DFT results

zinc-blende ZnS (F-43m)
functional: HSE06 hybrid DFT
theoretical direct band gap: 3.466 eV
experimental value: band gap = 3.68 eV (cubic, 298 K)

Cs2AgBiCl6 double perovskite (Fm-3m), at 4 GPa
functional: DFT (PBEsol)
theoretical direct band gap: 2.675 eV

MgMoN2 (P63/mmc), (0001) in-plane biaxial strain of +2%, no out-of-plane cell relaxation
functional: DFT (PBEsol)
theoretical direct band gap: 1.540 eV

HfSi2O6 (C222)
functional: HSE03
theoretical direct band gap: 6.636 eV

B2AsSb (P-4m2), biaxially strained by -2.25% in the (001) plane
functional: GW (G0W0 from PBEsol)
theoretical direct band gap: 1.462 eV

ZB gallium monoarsenide, biaxially strained by +2.4% in the (001) plane
functional: r2SCAN meta-GGA
theoretical direct band gap: 0.568 eV
experimental value: unstrained GaAs (sphalerite, F-43m): band gap = 1.42 eV (298 K)

In2GaN3 (P-3m1)
functional: HSE03
theoretical direct band gap: 1.530 eV

1T-stannic sulfide, biaxially strained by +1% in the (0001) plane
functional: GW (G0W0 from PBE)
theoretical direct band gap: 2.127 eV
experimental value: unstrained SnS2 (P-3m1): smallest direct gap = 2.88 eV (optical measurement)

ordered AlP0.5Sb0.5 (P-4m2), under 2 GPa pressure
functional: GW (G0W0 from LDA)
theoretical direct band gap: 1.020 eV

chalcopyrite GaP0.5As0.5 (I-42d)
functional: HSE06 hybrid DFT
theoretical direct band gap: 2.130 eV
experimental value: GaP0.5As0.5 (alloy, F-43m): smallest direct gap = 2.04 eV (polycrystal, 1e+17 carriers per cm³, 300 K, electroreflectance)

ZnSiN2 (zinc silicon nitride) (P3m1), biaxially strained by +1% in the (0001) plane
functional: DFT (PBEsol)
theoretical direct band gap: 0.682 eV

BaPbZr2O6 (Pmm2), biaxially strained by -3% in the (001) plane
functional: HSE06@PBE
theoretical direct band gap: 5.158 eV

Li2TiWO6 (P4/m)
functional: DFT (PBE)
theoretical direct band gap: 1.992 eV

2H-tungsten(IV) selenide, biaxially strained by +2.4% in the (0001) plane
functional: optB88-vdW
theoretical direct band gap: 1.200 eV
experimental value: unstrained WSe2 (P63/mmc): smallest direct gap = 1.62 eV (spectroscopic ellipsometry)

CsNaS (P4/nmm)
functional: DFT (PBEsol)
theoretical direct band gap: 2.647 eV

2H-carborundum, hexagonal wurtzite as starting point
functional: DFT-LDA
theoretical direct band gap: 3.945 eV
experimental value: SiC (3C, F-43m): smallest direct gap = 6.0 eV (298 K)